La$_{2}$CeNpN$_{4}$ [#10] was studied in HSE06, where its calculated band gap equals 0.00 eV.
Sr2CdIrO6 [C2/m] was studied in r²SCAN, where its energy above hull equals 10 meV/atom, its cohesive energy equals 4.81 eV/atom, its density equals 7.05 g/cm³ and its formation energy with spin-orbit coupling equals -1.931 eV/atom.
The (110) face of La$_{3}$BiO$_{7}$ [#63] was studied in r²SCAN (remark: may be polar), where its surface energy equals 1.01 J/m2.
Within a dielectric-dependent hybrid + SOC, the interface of β-Al0.25In0.5Ga1.25O3 with β-Ga1.75In0.25O3 on a (001) β-Ga1.75In0.25O3 substrate (remark: this method failed a lab check: barrier for holes) is found to have a hole barrier from the first layer into the second of 0.137 eV.
Within HSE06 + SOC, hole carriers in tellurium trioxide (TeO$_{3}$) [#62] is found to have a Seebeck coefficient at 300 K (doping 1e+18 per cm³) of 725 μV/K, a Seebeck coefficient at 300 K (doping 1e+19 per cm³) of 527 μV/K, a Seebeck coefficient at 300 K (doping 1e+20 per cm³) of 331 μV/K and a Seebeck coefficient at 300 K (doping 1e+21 per cm³) of 150 μV/K.
C$_{16}$H$_{16}$N$_{2}$Te$_{4}$ [#2] was studied in r2SCAN+D3(BJ), where its electron effective mass equals 1.09 m_e.
Within r²SCAN, La$_{2}$Pd$_{4}$Ga$_{3}$ [#64] is found to have a width of hyperbolic range of 0.00 eV and a mean interband ε2 from 800 to 2500 nm of 43.
Within HISS, Al$_{2}$SiO$_{5}$ [#63] (same cell size and shape as Al$_{2}$TiO$_{5}$) is found to have a calculated band gap of 7.83 eV. Experiment gives unstrained Al2SiO5 (Pnma) a band gap of 9.1 eV (single crystal, XPS valence edge plus core-level electron energy loss onset).